Calculated properties

crystal & space group & system & observed & functional & remark & result \\
\hline
orthorhombic Nb3Mo2Ru & Cmmm & 99Ru Mössbauer spectrum & - & r²SCAN & - & isomer shift against Ru metal (Ru) 0.03 mm/s; quadrupole coupling (Ru) -0.19 mm/s; field gradient Vzz (Ru) -2.43 ×10²¹ V/m²; field gradient's asymmetry (Ru) 0.11 \\
Cs2GeI2Cl4 & I4/mmm & - & - & r²SCAN+rVV10 & - & field gradient Vzz (Cs) 3.13 ×10²¹ V/m²; field gradient's asymmetry (Cs) 0.00; quadrupole coupling size (Cs) 0.259 MHz; highest NQR line (Cs) 0.056 MHz; field gradient Vzz (Ge) -1.75 ×10²¹ V/m²; field gradient's asymmetry (Ge) 0.00 \\
tetragonal La2AgCuO2Te2 & P-4m2 & - & - & HSE & - & computed band gap 2.4 eV \\
rhombohedral Ag3Bi3TiS8 & R-3m & electrons as charge carriers & - & HSE06 + SOC & - & highest power factor over relaxation time (with a coefficient of at least 100 microvolt per K, 300 K) 15 ×10¹⁰ W/(m K² s) \\
MgCdTe2 & P-4m2 & Al on Mg's site, in the growth that favours it most & - & r²SCAN+rVV10 with HSE06 band edges & - & formation energy with Fermi level at valence band top (charge +1) -1.20 eV; formation energy with Fermi level at valence band top (charge 0) 1.14 eV; formation energy with Fermi level at valence band top (charge -1) 3.70 eV \\
monoclinic AgPt2S4 & P2/m & - & - & r²SCAN + SOC & The undoped crystal's own electrons and holes change the coefficient by 10 μV/K or more up to 10¹⁸ per cm³ at 600 K and up to 10¹⁹ at 900 K, and the second set's often at heavier doping and lower temperature too. Those values, of which some even have their sign reversed, hang on the gap, and on giving electrons and holes the same relaxation time. r2SCAN usually makes a gap too narrow. HSE06 gives these bands a gap of 1.12 eV & undoped Seebeck coefficient (300 K) -350 μV/K; undoped Seebeck coefficient (600 K) -204 μV/K; undoped Seebeck coefficient (900 K) -183 μV/K \\
monoclinic Rb3MnO3 & P21/c & - & - & r²SCAN+U & - & electron density of states mass 2.0 m_e; effective density of conduction states at 300 K 6.9e+19 per cm³; distance to the next conduction band of its spin 0.01 eV; hole mass 29 m_e; hole density of states mass 19 m_e; effective density of valence states at 300 K 2.1e+21 per cm³ \\
CuAl2-type iron digermanide & - & palladium-on-germanium substitution, sublattice concentration 1/16 & - & SevenNet-0 (machine-learned potential) & - & substitution energy -1.0 eV \\
KSc2F7 & Cmmm & interstitial F, in the growth that favours it most & - & r²SCAN with HSE06 band edges & - & formation energy with Fermi level in mid gap -0.78 eV \\
cubic ZnS (110) grown on perovskite YScO3 (100) & - & - & - & r²SCAN+rVV10 & - & work of separation 1.25 J/m²; shortest distance across 1.98 Å; interface dipole 1.35 eV \\
rhombohedral Sr2AuO2Cl & R-3m & - & - & vdW-DF2 & - & lowest optical phonon at the zone centre (negative if imaginary) 52.51 cm⁻¹ \\
triclinic LaMnGeO5 & P-1 & - & - & r²SCAN+U and HSE06 & - & electronic permittivity 4.10; ionic permittivity 9.71; refractive index 2.02; birefringence 0.184; reflectance below the gap 0.115; electronic polarisability 12.4 Å³ per formula unit \\
tetragonal Ba2Ag4InPb3 & P-4m2 & - & - & HSE03 & - & volume 29 Å³/atom \\
tetragonal ordered CdTe0.5Se0.5 & I-42d & at a temperature of 300 K & - & r²SCAN+rVV10 & - & cubic forces at classical thermal displacements percent of harmonic 24; four phonon percent of heat carrying phonons scattering 28; tunnelling percent of conductivity 3 \\
triclinic Ba2LaRuO6 & P-1 & neutral barium interstitial, periodic cell with 30 atoms & - & HSE & not the ground state & net spin moment of the cell 7 μB \\
tetragonal Sr2CrPt3As4 & P-4m2 & - & - & r²SCAN & - & mean Bader basin volume (Sr) 17.9 Å³; mean Bader basin volume (Cr) 14.1 Å³; mean Bader basin volume (Pt) 23.4 Å³; mean Bader basin volume (As) 20.1 Å³ \\
cubic YInF6 & Fm-3m & fluorine vacancy & - & HSE & - & transition level above valence band (+1/0) 6.03 eV; transition level below conduction band (+1/0) 2.27 eV; transition level above valence band (0/-1) 6.33 eV; transition level below conduction band (0/-1) 1.96 eV \\
rhombohedral SmSI (0001) deposited on InSe (0001) (P-6m2) & - & - & - & r²SCAN+rVV10 with HSE06 band edges & 4f levels left out & valence offset (film less substrate) -1.06 eV; conduction offset (film less substrate) 1.01 eV \\
cubic Nb3Al2C & P4132 & neutral aluminum vacancy, at the Al-rich extreme & - & r²SCAN & - & formation energy 2.9 eV \\
tetragonal BaSiN2 & I-42d & - & BaSiN2 (Cmce): volume 15.09 Å³/atom (150 K, diffraction) & MACE-MPA-0 (machine-learned potential) & - & volume 15 Å³/atom \\
Y2Au4In3 & P-3m1 & - & - & r²SCAN & - & permittivity at 633 nm (ε1) -19; permittivity at 633 nm (ε2) 18 \\
rhombohedral Ba3TiO5 & R3c & - & - & r²SCAN & - & density 5.39 g/cm³; energy above competing phases 31 meV/atom; cohesive energy 5.92 eV/atom \\
monoclinic Rb5PaSe5 & C2/m & - & - & r²SCAN+rVV10 & - & field gradient Vzz (Pa) 41.1 ×10²¹ V/m²; field gradient's asymmetry (Pa) 0.17 \\
hexagonal Hf3Zr3MnSb2 & P-62m & - & - & r²SCAN & - & states at Fermi level with spin-orbit coupling 0.45 per eV per atom \\